Formula & Symmetry & Case & Method & Remark & Result & experimental value \\
\hline
orthorhombic CaH$_2$(011) with a cubic Ge(110) overlayer, lattice match 2 & - & - & r2SCAN+rVV10 with HSE06 band edges & - & valence band discontinuity ΔE$_v$ (positive if higher in the film) 2.65 eV; conduction band discontinuity ΔE$_c$ (positive if higher in the film) -0.805 eV & - \\
wurtzite boron monophosphide & P6$_3$mc, no. 186 & uniaxial strain ε = +1.6% along [11$\bar{2}$0] & HSE06 & - & calculated smallest direct gap 3.443 eV & BP (F-43m): smallest direct gap = 4.25 eV (film, photo- and electroreflectance) \\
RhPd$_2$Pt & P6$_3$/mmc, no. 194 & - & r²SCAN & - & G 74.0 GPa; modulus of elasticity 199 GPa; Poisson coefficient 0.34; mass per unit volume 14.3 g/cm³; bulk modulus 211 GPa; universal anisotropy 0.42 & - \\
Pt$_8$Al$_2$Sb & C2/m, no. 12 & - & r²SCAN & - & elastic modulus c$_{11}$ 278 GPa; elastic modulus c$_{12}$ 181 GPa; elastic modulus c$_{13}$ 164 GPa; elastic modulus c$_{22}$ 273 GPa; elastic modulus c$_{23}$ 188 GPa; elastic modulus c$_{33}$ 176 GPa & - \\
amorphous C63H22Si8N7 at 1.987 g/cm³ & - & - & r2SCAN+rVV10 & a learned potential made the glass & isochoric specific heat capacity from harmonic phonons at 100 K 0.207 kJ/(kg K); isochoric specific heat capacity from harmonic phonons at 150 K 0.375 kJ/(kg K); isochoric specific heat capacity from harmonic phonons at 200 K 0.544 kJ/(kg K); isochoric specific heat capacity from harmonic phonons at 250 K 0.709 kJ/(kg K); isochoric specific heat capacity from harmonic phonons at 300 K 0.865 kJ/(kg K); isochoric specific heat capacity from harmonic phonons at 400 K 1.14 kJ/(kg K) & - \\
CaAuBi & P6$_3$mc, no. 186 & - & r2SCAN+rVV10 & - & orbital-resolved DOS at E$_F$ for Ca 3d (eV⁻¹ per Ca atom) 0.022; orbital-resolved DOS at E$_F$ for Au 5d (eV⁻¹ per Au atom) 0.012; orbital-resolved DOS at E$_F$ for Bi 6s (eV⁻¹ per Bi atom) 0.006; orbital-resolved DOS at E$_F$ for Bi 6p (eV⁻¹ per Bi atom) 0.068 & - \\
La$_2$Pd$_2$GeSb & P$\bar{6}$m2, no. 187 & - & r²SCAN & - & 5d orbital population per La atom (occupied states) 1.9; centre of gravity of the occupied La 5d states with respect to the Fermi energy -2.15 eV; 4f orbital population per La atom (occupied states) 0.2; centre of gravity of the occupied La 4f states with respect to the Fermi energy -1.41 eV; 4d orbital population per Pd atom (occupied states) 9.3; centre of gravity of the occupied Pd 4d states with respect to the Fermi energy -2.98 eV & - \\
In$_3$GaAs$_3$P & Pmm2, no. 25 & - & r²SCAN & - & cell volume per atom 26 Å3/atom & - \\
PdZn & C2/m, no. 12 & - & r²SCAN & - & orbital-resolved DOS at E$_F$ for Pd 4d (eV⁻¹ per Pd atom) 0.15; orbital-resolved DOS at E$_F$ for Zn 3d (eV⁻¹ per Zn atom) 0.007 & - \\
V4O7F5 & P1 & - & r2SCAN+U shifted to the HSE06 gap & - & calculated absorption onset relative to the band gap 0.00 eV; E$_{onset}$ (direct absorption, α = 10/μm) 2.74 eV; direct absorption coefficient at 589 nm 0.00 per μm; ideal PCE at 0.5 μm absorber thickness (direct transitions only) 8.7 % & - \\
Ti$_3$O$_2$ & R$\bar{3}$c, no. 167 & - & r²SCAN & - & elastic modulus c$_{11}$ 382 GPa; elastic modulus c$_{12}$ 102 GPa; elastic modulus c$_{13}$ 164 GPa; elastic modulus c$_{33}$ 322 GPa; elastic modulus c$_{44}$ 130 GPa; elastic modulus c$_{14}$ -16.6 GPa & - \\
Au$_5$Ag$_4$Bi & P3m1, no. 156 & - & LDA+SOC & doubtful: it includes the strain energy of another functional's geometry & formation energy from the elements 0.2 eV atom⁻¹ & - \\
Nb$_2$Ir$_2$GaSb & I$\bar{4}$2d, no. 122 & Ir vacancy, optimal growth conditions for forming the defect & r2SCAN with HSE06 band edges & - & formation energy with the Fermi level at midgap 2.52 eV & - \\
aluminium arsenate (AlAsO$_4$) & I$\bar{4}$, no. 82 & - & r²SCAN & - & electronic part of the relative permittivity (ε$_{el}$) 2.30; ionic permittivity 1.75; index of refraction (n) 1.52; birefringence 0.008; sub-gap reflectivity R 0.042; optical polarizability 7.04 Å³ per formula unit & AlAsO4 (trigonal, P3121): refractive index = 1.596 (at 589.6 nm) \\
Ti$_2$Ge & P6$_3$/mmc, no. 194 & - & r²SCAN & - & mass per unit volume 5.96 g/cm³; formation energy with respect to competing phases 63 meV/atom; E$_{coh}$ 5.02 eV atom⁻¹; Fermi-level density of states 0.08 per eV per atom & - \\
arsenic diiodide (As$_2$I$_4$) & P$\bar{1}$, no. 2 & - & HSE06 & - & calculated electronic band gap 2.0 eV & - \\
Ca2SnO4 & Pbam & - & r²SCAN & - & hole Fröhlich coupling constant 5.0; electron polaron coupling constant α 1.7 & - \\
La$_6$YAg$_2$ & C2/m, no. 12 & - & r²SCAN & - & cell volume per atom 33 Å3/atom & - \\
yttrium scandium gallium garnet (Y$_3$Sc$_2$Ga$_3$O$_{12}$) & Ia$\bar{3}$d, no. 230 & - & PBEsol & - & magnetic moment per atom 0.0 μ_B/atom & - \\
CuTi6N4 & Cmcm & - & r²SCAN & - & formation energy from the elements -1.5 eV atom⁻¹ & - \\
NaUSn$_2$S$_6$ & R3, no. 146 & - & r2SCAN+rVV10 & - & average electron effective mass 2.20 m0 & - \\
Ti$_2$B$_2$C & P6$_3$/mmc, no. 194 & - & r²SCAN & - & compression modulus 255 GPa & - \\
calcium pyrovanadate (Ca$_2$V$_2$O$_7$) & C2/m, no. 12 & Dy dopant on a Ca site, optimal growth conditions for forming the defect & r2SCAN with HSE06 band edges & further charges may be stable & defect formation energy of the +1 charge state for E$_F$ at the valence band edge -3.06 eV; defect formation energy of the 0 charge state for E$_F$ at the valence band edge 0.67 eV & - \\
amorphous Ge37Sb14Te49 & - & - & r2SCAN with HSE06's shift & a learned potential made the glass & refractive index at a wavelength of 1550 nm 4.988 & - \\